| Element | Ionization energy (eV) |
|---|---|
| phosphorus | 10.49 |
| fluorine | 17.42 |
| chromium | 6.77 |
| vanadium | 6.75 |